Q: What volume of the unit cell has been measured for CaIr2 (MgCu2 type, Fd-3m, Z = 8)?
A: 427 Å³.

Task: give the experimental result for SiO2 (high tridymite, P63/mmc, Z = 4, 733 K).
Answer: volume of the unit cell 182.8 Å³

Q: What volume of the unit cell has been measured for CaCu2S2 (P-3m1, Z = 1, single crystal, single-crystal X-ray diffraction)?
A: 87.69 Å³.

Q: What volume of the unit cell has been measured for W (β-W (A15), Pm-3n, 8 atoms per cell)?
A: 128.9 Å³.

Task: give the experimental result for Ba2CePaO6 (Fm-3m, 40 atoms per cell, X-ray powder camera).
Answer: volume of the unit cell 681.5 Å³

Q: What volume of the unit cell has been measured for CuH4I2O8 (P21/c, Z = 2, diffraction)?
A: 351.8 Å³.

Q: What volume of the unit cell has been measured for Er2Ni12As7 (P-6, 21 atoms per cell, diffraction)?
A: 287.6 Å³.

Q: What volume of the unit cell has been measured for CdGa2Te4 (defect chalcopyrite, I-4, Z = 2, 298 K)?
A: 438.4 Å³.

Q: What volume of the unit cell has been measured for Cs2KCrF6 (Fm-3m, 40 atoms per cell, diffraction)?
A: 730 Å³.

Task: give the experimental result for RbCdN3O6 (R3, hexagonal axes, 33 atoms per cell, diffraction).
Answer: volume of the unit cell 465.5 Å³

Task: give the experimental result for CoO (rock-salt, Fm-3m, Z = 4).
Answer: volume of the unit cell 77.31 Å³

Q: What volume of the unit cell has been measured for KSnSb (P63mc, 6 atoms per cell, diffraction)?
A: 215.3 Å³.

Task: give the experimental result for CsUClO3 (P21/m, Z = 2, 296 K, diffraction).
Answer: volume of the unit cell 271.1 Å³

Task: give the experimental result for Rb2NaMnF6 (I4/mmm, 20 atoms per cell, diffraction).
Answer: volume of the unit cell 303 Å³

Q: What volume of the unit cell has been measured for SmRu2 (Fd-3m, 24 atoms per cell, diffraction)?
A: 432.8 Å³.

Task: give the experimental result for NiAs (niccolite, P63/mmc, 4 atoms per cell).
Answer: volume of the unit cell 56.61 Å³

Q: What volume of the unit cell has been measured for C18H15AgN4O4 (P-1, Z = 1, 294 K, diffraction)?
A: 428.4 Å³.

Q: What volume of the unit cell has been measured for EuMgSi (Pnma, Z = 4, Guinier powder X-ray diffraction)?
A: 293 Å³.

Task: give the experimental result for InSn2Br5 (anti-Tl5Se2I type, I4/mcm, Z = 4).
Answer: volume of the unit cell 991 Å³

Q: What volume of the unit cell has been measured for H16Ru3C6Cl6O14 (P-1, 45 atoms per cell, diffraction)?
A: 589.8 Å³.

Task: give the experimental result for Mg14Si5O24 (Pbam, 86 atoms per cell, diffraction).
Answer: volume of the unit cell 836 Å³

Q: What volume of the unit cell has been measured for PH7C3SN2O4 (P21/c, Z = 4, 120 K, diffraction)?
A: 798.4 Å³.

Q: What volume of the unit cell has been measured for CoBiC3O3 (I41/amd, Z = 16, diffraction)?
A: 2295 Å³.

Task: give the experimental result for Ni5Te4Br2O12 (C2/c, Z = 4, diffraction).
Answer: volume of the unit cell 1421 Å³

Task: give the experimental result for Pr3CoGe2 (Pnma, Z = 4, polycrystal, 300 K, powder X-ray diffraction).
Answer: volume of the unit cell 585.4 Å³

Q: What volume of the unit cell has been measured for Ho2Ti2O7 (cubic pyrochlore, Fd-3m, Z = 8, single crystal, 300 K, single-crystal X-ray diffraction)?
A: 1030 Å³.

Q: What volume of the unit cell has been measured for Na2SO4 (Fddd, 56 atoms per cell, diffraction)?
A: 709.5 Å³.

Task: give the experimental result for K3Co(NO2)6 (J2_1 or related, Fm-3, Z = 4).
Answer: volume of the unit cell 1141 Å³

Q: What volume of the unit cell has been measured for TeH6C2SBr4 (P-1, 28 atoms per cell, 120 K, diffraction)?
A: 512.5 Å³.

Q: What volume of the unit cell has been measured for CaWO4 (scheelite, I41/a, 24 atoms per cell, single crystal, single-crystal X-ray diffraction)?
A: 312.7 Å³.

Task: give the experimental result for VF3 (R-3c, hexagonal axes, Z = 6, diffraction).
Answer: volume of the unit cell 310.8 Å³

Q: What volume of the unit cell has been measured for PrVO3 (Pm-3m, 5 atoms per cell, diffraction)?
A: 58.86 Å³.